Compound & Symmetry & Theory & Calculated E_g [eV] & measured \\
\hline
beta-carborundum & - & LDA & 1.33 & band gap 2.3 eV (β, sphalerite, 298 K) \\
zinc-blende ZnSe & F-43m & WC & 1.19 & band gap 2.69 eV \\
SrZn2Sb2 & Pnma & r2SCAN & 0.36 & SrZn2Sb2 (P-3m1): band gap 0.27 eV (polycrystal, thermal gap from the Seebeck maximum) \\
Rb2TlI3 & P-3m1 & DD-RSH-CAM with spin-orbit coupling & 4.89 & - \\